DFT results

Formula; Symmetry; Case; Functional; Remark; Electronic heat capacity coefficient γ [mJ/(mol K²)]; experiment
Zn3ZrTi2; P4/mmm, tetragonal; -; PBEsol+DMFT; -; 3.750; -
SnV2; I4/mmm, tetragonal; 3 GPa; PBEsol+DMFT; -; 6.780; -
RuY; Pm-3m, cubic; -; PBEsol+DMFT; -; 3.452; -
RhIrY6O14; C2, monoclinic; -; PBEsol+DMFT; -; 38.26; -
SnNi2Sb (100); Pbcm, orthorhombic; 7.9 Å thick film; PBEsol+DMFT; -; 9.796; -
LaY2Co4Ga2; C2/m; +2.25% uniaxial strain along [001]; PBEsol+DMFT; -; 39.231; -
Pd2ZrP2; P-3m1, trigonal; -; PBEsol+DMFT; -; 8.175; -
WMoTa2N2; P4mm, tetragonal; -; PBEsol+DMFT; -; 3.324; -
GaFe2La; P6_3/mmc, hexagonal; -; PBEsol+DMFT; -; 49.88; -
Cu2Ni3Co5; Amm2, orthorhombic; -; PBEsol+DMFT; -; 189.6; -
GaCoGe; P4/nmm, tetragonal; -; PBEsol+DMFT; -; 6.642; -
Heusler GaNi2Sc (110); -; 4.2 Å thick film; PBEsol+DMFT; -; 6.008; -
Mo2CaO4; Cmcm, orthorhombic; -; PBEsol+DMFT; -; 4.816; -
Ni3In; P63/mmc; -; PBEsol+DMFT; -; 28.092; Sommerfeld coefficient = 51.6 mJ/(mol K²) (with the phonons' share taken from Ni₃Sn, at a low temperature, from the heat capacity, on a sintered polycrystal)
VMoS4; Cm, monoclinic; 2D sheet, 1-layer; PBEsol+DMFT; -; 7.830; -
Fe2HfYCGe2; Cm, monoclinic; -; PBEsol+DMFT; -; 10.787; -
MoLaGeN; P4/nmm, tetragonal; -; PBEsol+DMFT; -; 4.660; -
TiBr2Cl; Amm2; +0.5% biaxial strain in the (100) plane; PBEsol+DMFT; -; 15.816; -
FeHfAs; P-62m, hexagonal; -; PBEsol+DMFT; not the ground state; 25.218; -
Fe5B2Si; I4/mcm, tetragonal; ε = +2.4% along [100], all other strain components zero; PBEsol+DMFT; -; 107.92; -
CaCo2Ge2; I4/mmm; -; PBEsol+DMFT; -; 6.000; -
Ca2CoNi2; C2/m; -; PBEsol+DMFT; not the ground state; 34.455; -
InFe2Nb (110); Fm-3m, cubic; 6.4 Å thick film; PBEsol+DMFT; -; 55.08; -
Fe3Si2; R-3m, rhombohedral; under biaxial strain of -2.25% in the (0001) plane; PBEsol+DMFT; -; 50.95; -
TiTaSn; -; (001) film, about 7 Å thick, with Sb for the outermost Sn; PBEsol+DMFT; -; 5.955; -
ZnCu6O8; Fm-3m, cubic; -0.5% [111] uniaxial strain; PBEsol+DMFT; -; 49.42; -
Fe2CaSi2N; I4/mmm, tetragonal; -; PBEsol+DMFT; -; 26.826; -
WTi2Si2; P4/mbm, tetragonal; -; PBEsol+DMFT; -; 4.250; -
Al3Rh2Fe (101); P4/mmm, tetragonal; 8.3 Å thick film; PBEsol+DMFT; -; 26.520; -
Ti2Sb2TeSe; Imm2, orthorhombic; -; PBEsol+DMFT; -; 2.484; -
Al2Co3Ti5 (110); P4/mmm, tetragonal; 4.0 Å thick film; PBEsol+DMFT; -; 35.17; -
VTe2; R3m, rhombohedral; -; PBEsol+DMFT; -; 19.323; -